First-principles data

SG4 run on TlNO2 (space group P3121, no. 152), -1.2% biaxial strain in the (0001) plane finished: cell volume per atom = 16.1 Å^3/atom
r2SCAN+rVV10 run on NbCoTe2 (space group P3m1, no. 156) finished: cell volume per atom = 23.7 Å^3/atom [measured: NbCoTe2 (Cmce): volume = 22.05 Å³/atom (diffraction)]
r2SCAN+rVV10 run on IrFrCl6 (space group R-3m, no. 166) finished: cell volume per atom = 29.2 Å^3/atom
MACE-MPA-0 (machine-learned potential) run on L12 Ni3Ge finished: cell volume per atom = 11.4 Å^3/atom
r²SCAN run on YbLaH2O4 (space group Pm, no. 6), -2.4% biaxial strain in the (100) plane finished: cell volume per atom = 11.4 Å^3/atom
HSE run on Cd2BaCs2O4 (space group C2/m, no. 12) finished: cell volume per atom = 22.8 Å^3/atom
GGA-PBEsol run on SrGe2Br5Cl (space group Cm, no. 8) finished: cell volume per atom = 32.3 Å^3/atom
r²SCAN run on GaRu4Hf3 (space group Pmmm, no. 47) finished: cell volume per atom = 16.0 Å^3/atom
r2SCAN+rVV10 run on SnxRh1−xS (x = 0.625) (space group Pnma, no. 62), random alloy finished: cell volume per atom = 20.1 Å^3/atom
r²SCAN run on Ni9BC4N (space group P3m1, no. 156) finished: cell volume per atom = 9.6 Å^3/atom
HSE12 run on NiAs-type MgSe, +1.5% biaxial strain in the (0001) plane finished: cell volume per atom = 20.7 Å^3/atom
r²SCAN run on PdSrBa (space group Imma, no. 74) finished: cell volume per atom = 42.7 Å^3/atom